First-principles data

formula; symmetry; method; remark; highest zone-center phonon frequency [cm⁻¹]; measured
sodium iodide (NaI); Fm-3m; GGA-PBEsol; without LO-TO splitting; 121; NaI (Fm-3m): highest zone-centre phonon 115 cm⁻¹ (film, far-infrared transmission)
CaAs2O6; P-31m; GGA-PBEsol; without LO-TO splitting; 729; -
NbAlC2; P-6m2; PET-OMAD-S (machine-learned potential); without LO-TO splitting; 578; -
ordered Hf0.5Ti0.5O2; Cmm2; r²SCAN; without LO-TO splitting; 821; -